DFT results

We ran DFT-r2SCAN on substitutional manganese on the titanium site (next to 1 C and 5 O) in CO5Ti4 (#2) (substitution level 1/12) and found that its unit-cell parameter a is 2.999 angstrom, its cell length b is 5.918 angstrom, its lattice parameter c is 6.499 angstrom, its ⟨d⟩ from the doped site to its 6 NNs is 2.190 angstrom and its volume change per atom is -0.623 %.

When ordered Ga0.75Al0.25As0.5Sb0.5 (#160) is calculated with DFT-r2SCAN, the unit-cell parameter a is 4.188 angstrom, the lattice parameter c is 40.97 angstrom, the ρ_calc is 5.039 g/cm^3 and the mean NN distance is 2.522 angstrom.

When HfMo2Te8W (#5) is calculated with r2SCAN+rVV10, the unit-cell parameter a is 7.252 angstrom, the cell length b is 12.48 angstrom, the lattice parameter c is 7.327 angstrom, the ρ_calc is 8.148 g/cm^3, the mean NN distance is 2.742 angstrom and the β (conventional cell) is 104.5 deg.

When titanium(II) selenide (#62) (-1.6% axial strain in the [001] direction) is calculated with DFT-r2SCAN, the unit-cell parameter a is 6.514 angstrom, the cell length b is 3.486 angstrom, the lattice parameter c is 6.139 angstrom, the ρ_calc is 6.044 g/cm^3, the mean NN distance is 2.533 angstrom and the distance from selenium to the closest atom in its first coordination shell is 2.533 angstrom. Measurements on TiSe (Pnma) find a = 6.462, b = 3.494, c = 6.222 Å (diffraction, on the paper's own axes).

We ran revPBE+D3 on orthorhombic germanium(IV) sulfide and found that its unit-cell parameter a is 11.716 angstrom, its cell length b is 22.388 angstrom and its lattice parameter c is 6.727 angstrom. Measurements on it find a = 11.66, b = 22.34, c = 6.86 Å (diffraction, on the paper's own axes).

We ran DFT-r2SCAN on S2SeTe3Zn6 (#156) and found that its unit-cell parameter a is 4.109 angstrom, its lattice parameter c is 20.11 angstrom, its ρ_calc is 5.187 g/cm^3 and its mean NN distance is 2.457 angstrom.

When NaYTe4O10 (P42/nbc) is calculated with DFT-PBE, the unit-cell parameter a is 9.125 angstrom and the lattice parameter c is 13.608 angstrom. Experiment gives it a = 8.934, c = 13.485 Å (298 K, diffraction).

When Y6AgIn5 (Cmmm) is calculated with DFT-r2SCAN, the unit-cell parameter a is 5.305 angstrom, the cell length b is 15.93 angstrom, the lattice parameter c is 7.428 angstrom, the ρ_calc is 6.431 g/cm^3 and the mean NN distance is 3.204 angstrom.

We ran DFT-PBE on chalcopyrite copper gallium selenide (#122) and found that its unit-cell parameter a is 5.678 angstrom and its lattice parameter c is 11.265 angstrom. In the lab, CuGaSe2 (I-42d) shows a = 5.618, c = 11.01 Å (chalcopyrite, 298 K).

We ran DFT-r2SCAN on ilmenite-type nickel titanium oxide (remark: not the ground state) and found that its unit-cell parameter a is 5.024 angstrom, its lattice parameter c is 13.73 angstrom, its ρ_calc is 5.131 g/cm^3 and its mean NN distance is 1.901 angstrom. Experiment gives it a = 5.03, c = 13.784 Å (295 K, powder X-ray diffraction) and a density of 5.08 g/cm³.

When EuGeK2Se5 (#14) is calculated with r2SCAN+D4, the unit-cell parameter a is 11.781 angstrom, the cell length b is 9.935 angstrom, the lattice parameter c is 8.829 angstrom and the lattice parameter β is 90.45 deg.

We ran DFT-r2SCAN on ordered Cs0.5Rb0.25K0.25CdP (#12) (-1% isotropic strain within the (010) plane) and found that its unit-cell parameter a is 22.96 angstrom, its cell length b is 4.444 angstrom, its lattice parameter c is 7.583 angstrom, its ρ_calc is 4.383 g/cm^3, its mean NN distance is 2.920 angstrom and its distance from cadmium to the closest atom in its first coordination shell is 2.531 angstrom.

When substitutional cadmium on the chromium site in CrF5Mn (#15) (16.7% Cd-doped) is calculated with DFT-r2SCAN, the unit-cell parameter a is 8.572 angstrom, the cell length b is 6.339 angstrom, the lattice parameter c is 7.405 angstrom, the ⟨d⟩ from the doped site to its 6 NNs is 2.204 angstrom and the volume change per atom is 1.196 %.

We ran DFT-HSE06 on β-CuCNS (R3m) and found that its unit-cell parameter a is 3.891 angstrom, its lattice parameter c is 16.42 angstrom, its ρ_calc is 2.814 g/cm^3, its mean NN distance is 1.476 angstrom and its mean nearest-neighbor distance dNN(Cu) is 1.927 angstrom. Measurements on CuCNS (R3m) find a = 3.856, c = 16.453 Å (β, 3R, single crystal, X-ray diffraction). Measurements on CuCNS (orthorhombic, Pbca) find a density of 2.98 g/cm³.

When Mo (Im-3m) is calculated with DFT-PBEsol, the unit-cell parameter a is 3.130 angstrom. Experiment gives it a = 3.15 Å.

We ran DFT-HSE06 on famatinite-type In0.25Ga0.75N and found that its unit-cell parameter a is 4.625 angstrom, its lattice parameter c is 9.197 angstrom, its ρ_calc is 6.416 g/cm^3, its mean NN distance is 1.975 angstrom and its minimum nearest-neighbour distance is 1.949 angstrom.